Simulation summary

compound	symmetry	case	method	remark	result	observed
In0.75Dy0.25TaO4	P2/c	random alloy	r2SCAN	-	mean nearest neighbour distances (In–O) 2.18 Å; mean nearest neighbour distances (Dy–O) 2.26 Å	-
AlAs (110)/AlGaAs2 (100) [zincblende (110)] interface, lattice match 3	-	-	HSE06	this method missed its lab check	valence offset (film less substrate) -0.25 eV; conduction offset (film less substrate) -0.04 eV	-
Hf3CN2	P-3m1	-	r2SCAN	metallic, and in good metals electrons carry most of the heat	electronic thermal conductivity by Wiedemann Franz at 300 K 52 W/(m K); bulk over shear modulus 1.43; longitudinal sound speed 6.21 km/s; transverse sound speed 3.74 km/s; mean sound speed 4.13 km/s; Debye temperature 539 K; minimum lattice thermal conductivity 1.5 W/(m K)	-
PbTe (100)/Rb2CaH4 (001) interface	-	-	r2SCAN+rVV10	-	work of separation 0.39 J/m²; shortest distance across 2.96 Å; interface dipole 1.88 eV	-
barium tetragermanate (BaGe4O9)	P321	substitutional F on the O site, site 6g at 0.11 0.79 0.69	r2SCAN with HSE06 band edges	The perfect crystal gains by a distortion that a defect or a carrier set off in another calculation, so it is probably unstable at 0 K, and these numbers are for the undistorted form	transition level above valence band (+1/-1) 3.87 eV; transition level below conduction band (+1/-1) 1.33 eV	-
CsPt50	I4/m	-	PBEsol	-	net moment 0.0 μB/atom	-
Li2NbVOs2Ge2	P-4m2	-	r2SCAN	-	electron mass (in the ab plane) 0.60 m_e; electron mass (along c) 0.56 m_e	-
antifluorite potassium sulfide	-	holes in the valence band	r2SCAN + SOC	The holes are so heavy that they may hop rather than move in bands, which the calculation assumes	Seebeck coefficient at 900 K (doping 1e+18 per cm³) 953 μV/K; Seebeck coefficient at 900 K (doping 1e+19 per cm³) 754 μV/K; Seebeck coefficient at 900 K (doping 1e+20 per cm³) 556 μV/K; Seebeck coefficient at 900 K (doping 1e+21 per cm³) 357 μV/K	-
hexagonal diiron phosphide	-	-	r2SCAN	-	shear modulus 117 GPa; Young's modulus 299 GPa; Poisson ratio 0.28; density 7.21 g/cm³; hydrostatic bulk modulus 226 GPa; universal anisotropy index 0.04	density = 6.85 g/cm³, bulk modulus = 165 GPa (powder)
AgCo2Se4	Fd-3m	-	r2SCAN	-	net moment 0.0 μB/atom	-
CuSe2 (101)/CdZnTe2 (100) [zincblende (110)] interface, lattice match 4	-	-	r2SCAN+rVV10	-	shortest distance across 2.54 Å; interface dipole 0.151 eV	-
Mg2VO3	C2/m	-	HISS	-	calculated band gap 4.2 eV	-
C3H14FGe2InN2O7	P-1	-	r2SCAN+rVV10 shifted to the HSE06 gap	-	onset of direct absorption at 1 per μm 5.34 eV; calculated onset above band gap 0.11 eV; onset of direct absorption at 10 per μm 6.35 eV; direct absorption at 589 nm 0.00 per μm; efficiency of an ideal solar cell 0.5 μm thick by direct absorption 0.0 %	-
PbCu6MnW8O32	P1	-	r2SCAN+U	-	shear modulus 49 GPa; Young's modulus 130 GPa	-
CsCuVCl6	C2	-	r2SCAN+U+rVV10	-	energy above hull 50 meV/atom; density 2.92 g/cm³	-
CaMg3GeN4	Cm	Mg vacancy, site 2a at 0.79 0 0.15, in equilibrium with the phases into which the crystal would decompose	r2SCAN with HSE06 band edges	-	formation energy with Fermi level at valence band top (charge +2) 3.71 eV; formation energy with Fermi level at valence band top (charge -1) 5.22 eV; formation energy with Fermi level at valence band top (charge -2) 6.36 eV	-
Rb3Ce3CdS8	R-3m	-	HSE06	-	sizes of the largest moments within atomic spheres (Ce) 0.97 μB	-
Pt6Cu5In	P2/m	-	r2SCAN	-	resistivity times mean free path along worst axis 10.8 ×10⁻¹⁶ Ω m²	-
PtPd5	C2/m	-	optPBE-vdW	-	density of states within about 0.2 eV of the Fermi level 2.129 states/eV per atom	-
amorphous HfO2	-	P on Hf's site	HSE06	this method failed its lab check; a learned potential made the glass	standard deviation over sites of the transition level above valence band (+1/0) 0.28 eV; standard deviation over sites of the transition level above valence band (0/-1) 0.31 eV; standard deviation over sites of the transition level above valence band (+1/-1) 0.17 eV	-
Ti6Pd5Pt	Immm	-	r2SCAN	-	electrons per atom (filled shells, Ti 3d) 2.8; band centre from the Fermi level (filled shells, Ti 3d) -1.87 eV; electrons per atom (filled shells, Pd 4d) 9.2; band centre from the Fermi level (filled shells, Pd 4d) -3.85 eV; electrons per atom (filled shells, Pt 5d) 8.9; band centre from the Fermi level (filled shells, Pt 5d) -4.17 eV	-
largely disordered MoTl on top of a-ZrO2, interfacial oxygen 4.5 nm⁻²	-	-	r2SCAN	a learned potential made the glass; this method failed its lab check	effective work function 4.557 eV	-
Hf2TaBi	P4/mmm	-	r2SCAN	-	mean interband ε2 from 800 to 2500 nm 28	-
CuCd2GaTe4	I-42m	-	HSE06 + SOC	-	undoped Seebeck coefficient (600 K) -584 μV/K; undoped Seebeck coefficient (900 K) -365 μV/K	-